First-principles data

Q: What does DFT (PBEsol) give for CuAu-ordered Ga₂AsSb?
A: The third-law entropy at 298.15 K is 145.04 J/(mol K).

Task: estimate the DFT (PBEsol) result for delafossite CuInO₂ in R-3m.
Answer: third-law entropy at 298.15 K 97.04 J/(mol K)

Task: estimate the PET-OMAD-S (machine-learned potential) result for wurtzite InP in P63mc.
Answer: third-law entropy at 298.15 K 65.10 J/(mol K)
In experiments on InP (F-43m), the standard entropy is 59.8 J/(mol K) (298 K).

Q: What does PET-OMAD-S (machine-learned potential) give for xenotime-type LuPO₄?
A: The third-law entropy at 298.15 K is 110.94 J/(mol K).
Experiment gives it a standard entropy of 99.72 J/(mol K) (298.15 K, adiabatic calorimetry).